Computed values

monoclinic Ba2Ir2Sn2B (space group C2/m) | r²SCAN | states at Fermi level with spin-orbit coupling 0.35 per eV per atom
trigonal TlY(SO4)2 (space group P-3m1) | r2SCAN shifted to the HSE06 gap+SOC | refractive index at 589 nm (across c) 1.64 | refractive index at 589 nm (along c) 1.66
rhombohedral Bi2MgSnO6 (space group R3) | HSEsol, of the electrons alone, at long wavelengths | birefringence 0.045 | refractive index 2.201
Ca2HgO3 (space group R-3m) | SevenNet-0 (machine-learned potential) | lowest optical phonon at the zone centre (negative if imaginary) 83.99 cm⁻¹
hexagonal Mn3Pt (space group P63/mmc) | MACE-MPA-0 (machine-learned potential) | volume 14 Å³/atom [experiment: Mn3Pt (Pm-3m): volume = 14.08 Å³/atom (diffraction)]
G-phase MnAl12, Co on the Al site (CoAl), Co doping level: 8.33% | r²SCAN | density of states within about 0.4 eV of the Fermi level 0.458 states/eV per atom
monoclinic Cs2SiS3 (space group C2/m) | r²SCAN | lowest optical phonon at the zone centre (negative if imaginary) 28.98 cm⁻¹ | mean electronic relative permittivity 3.270 | long-wavelength refractive index (mean over directions) 1.808
LaSiO glass (atomic ratio La:Si:O = 18.2:18.2:63.6), interstitial N atom (N_i), arithmetic mean over sites, Fermi level at EV, with respect to molecular N2 | HSE06 (remark: this method failed its lab check; a learned potential made the glass) | formation energy (charge +1) 0.72 eV | formation energy (charge 0) 3.36 eV | formation energy (charge -1) 6.45 eV | formation energy (charge -2) 10.22 eV | formation energy (charge -3) 12.97 eV
Ag(110) on a Sr2SnS4(010) substrate | r2SCAN+rVV10 (remark: this method failed a lab check: work of separation) | work of separation 0.72 J/m²
tetragonal Th3Si2 (space group P4/mbm) | HSE06 | lattice constant a 7.849 Å | lattice constant c 4.188 Å [experiment: a = 7.84, c = 4.152 Å (x-ray diffraction)]
triclinic C3H8N10O4 (space group P-1) | r2SCAN+rVV10 | volume 9 Å³/atom [experiment: volume = 9.96 Å³/atom (163 K, diffraction)]
orthorhombic La3Pd3Zn (space group Cmcm) | r²SCAN | unscreened plasma energy of free electrons 2.90 eV | least unscreened plasma energy over polarisations 2.29 eV | lowest plasmon 10.84 eV | plasmonic quality −ε1/ε2 at 633 nm 0.47 | sunlight absorbed by an opaque piece 40 % | daylight through a 10 nm film 36 %
tetragonal Ti4ZnAl5 (space group P4/m) | r²SCAN | interband ε2 (0.5 eV) 77 | interband ε2 (0.75 eV) 43 | interband ε2 (1 eV) 35 | interband ε2 (1.25 eV) 29 | interband ε2 (1.5 eV) 26 | interband ε2 (2 eV) 19
rhombohedral CsNdTe2 (space group R-3m) | r2SCAN+rVV10 (remark: without LO-TO splitting) | highest zone-center phonon 146 cm-1
rhombohedral Ge2VSe4 (space group R-3m) | r2SCAN+rVV10 | plasma frequency 2.08 eV | rms Fermi velocity 3.47 ×10⁵ m/s | resistivity times mean free path 41.3 ×10⁻¹⁶ Ω m² | lowest plasma frequency 0.43 eV | highest plasma frequency 2.53 eV | resistivity times mean free path along best axis 27.9 ×10⁻¹⁶ Ω m²
orthorhombic Y2Ni5Ge3 (space group Cmc21) | r²SCAN | nearest neighbours (Ni–Ge) 2.27 Å | nearest neighbours (Y–Ni) 2.88 Å | nearest neighbours (Y–Ge) 2.90 Å
polar orthorhombic hafnium dioxide, diffusion of the Sr_Hf-V_Hf complex, q = -6 | HSE06 (remark: this method missed its lab check) | migration barrier (along [0 0 1]) 2.85 eV
amorphous HfO2–crystalline Ru3Ir interface, with 2 interfacial O atoms per nm² | r²SCAN (remark: a learned potential made the glass; this method failed its lab check) | effective work function 4.859 eV
triclinic Cs3LiTi7O16 (space group P1), Al on the Ti site (AlTi), under growth conditions most conducive to the defect, on the 1a site at (0.2, 0.1, 0.62) | r2SCAN with HSE06 band edges | formation energy with Fermi level at valence band top (charge +1) 1.15 eV | formation energy with Fermi level at valence band top (charge 0) 1.66 eV | formation energy with Fermi level at valence band top (charge -1) 2.71 eV
alpha-iron sesquioxide | r2SCAN+U+rVV10 | formation energy -1.7 eV/atom [experiment: formation enthalpy = -822 kJ/mol (hematite)]
CaFe2O4-type BaLa2O4, Cl on the O site (ClO), Wyckoff 4c, x = 0.07, y = 0.25, z = 0.58, in the chemical potential limit that most favors the defect | r2SCAN with HSE06 band edges (remark: further charges may be stable) | formation energy with Fermi level at valence band top (charge +1) -2.00 eV
orthorhombic PbMn3(PO4)3 (space group Imma) | r2SCAN+U | distance to the next valence band of its spin 0.00 eV
V4ZnSnC2 (space group P-6m2) | r²SCAN | states at the Fermi level 0.41 per eV per atom
cubic HgGa7 (space group Fm-3m) | r²SCAN | density of states within about 0.2 eV of the Fermi level 0.363 states/eV per atom